Calculated properties

HSE run on La2(SO4)3 (R-3c) finished: calculated band-gap energy = 7.45 eV
GGA-PBEsol run on anti-ThCr2Si2-type BiGd2O2, uniaxial strain ∥ [001]: -0.5% finished: lowest optical phonon frequency at Γ (imaginary shown as negative) = 58.45 cm^-1
HSE run on monoclinic Ba2Co4O11Tb2 (P2, No. 3) (remark: 4f moments left out) finished: maximum absolute site-projected moment within Co spheres = 2.74 Bohr magnetons, maximum absolute site-projected moment within O spheres = 0.13 Bohr magnetons
HSE run on orthorhombic CdSe4Zn3 (Amm2, No. 38), Sb_Se (next to 2 Cd and 2 Zn), site fraction 1/16 (remark: doubtful) finished: calculated largest eigenvalue gap in the neighborhood of the Fermi level = 0.598 eV [lab value: CdSe4Zn3 (alloy, F-43m): band gap = 2.46 eV (film, 15 K, photoluminescence)]
r²SCAN+rVV10 run on rhombohedral Cd4SeTe3 (R3m, No. 160) finished: Vzz(Se) = -5.15 ×10²¹ V/m², η of the EFG at Se = 0.00
r²SCAN run on Ni4Rh3Cu (I4/mmm) finished: bulk resistivity times mean free path along the axis where the product is largest = 13.0 ×10⁻¹⁶ Ω m², current spin polarization = 17 %
GGA-PBEsol run on HfNbAg (I4mm), on the lattice of HfZrAg finished: density of electronic states g(E) within roughly 0.2 eV on either side of the Fermi level = 1.437 states/eV per atom, ⟨vF⟩ = 2.435 10⁵ m/s, elastic tensor component C11 = 102.4 GPa, elastic tensor component C12 = 47.45 GPa, elastic tensor component C13 = 124.7 GPa, elastic tensor component C33 = 88.68 GPa
HSE run on tetragonal Ag2CdGeS4 (I-42m, No. 121), (103)-oriented surface, outermost layer S, subsurface Ge, from the bulk band edges finished: surface EA = 4.65 eV
r²SCAN run on rhombohedral F6LiTa (R-3, No. 148), (11-26)-oriented surface, outermost layer half a plane of F, subsurface F, half a plane of F and LiTa, from the bulk band edges finished: surface EA = 3.84 eV
r²SCAN and r²SCAN+rVV10 run on BaSnOTe (Pnma) finished: static dielectric constant ε0 = 32.7
MACE-MPA-0 (machine-learned potential) run on C15 Ni2Pu (remark: doubtful: the cell is unstable against strain in DFT) finished: compression modulus = 142 GPa
SOGGA run on rhombohedral CoCu3Ni2Sn6 (R-3, No. 148) finished: density of electronic states g(E) within roughly 0.4 eV on either side of the Fermi level = 0.496 states/eV per atom, formation energy referenced to the P-3m1 phases of NiCuSn2 and CoCuSn2 = 0.798 meV atom⁻¹
r²SCAN run on W3O8 (Cmmm) finished: formation energy from the elements = -2.23 eV per atom [lab value: W3O8 (phase not stated): formation enthalpy = -2232.2 kJ/mol (298 K)]
HSE run on monoclinic CrK2Rh2S6 (C2/m, No. 12) finished: calculated spin-resolved band gap (one channel) = 2.76 eV
HSE run on rhombohedral Pb4S2Se3Sn (R-3m, No. 166), ε_biax = +2% in the (0001) plane finished: calculated band-gap energy = 0.45 eV
r²SCAN run on cubic BiRu2Sc (Fm-3m, No. 225) finished: lightness in the CIE L*a*b* color space = 78, color coordinate a* = 5, color parameter b* = 1, chroma in the CIE L*a*b* colour space = 5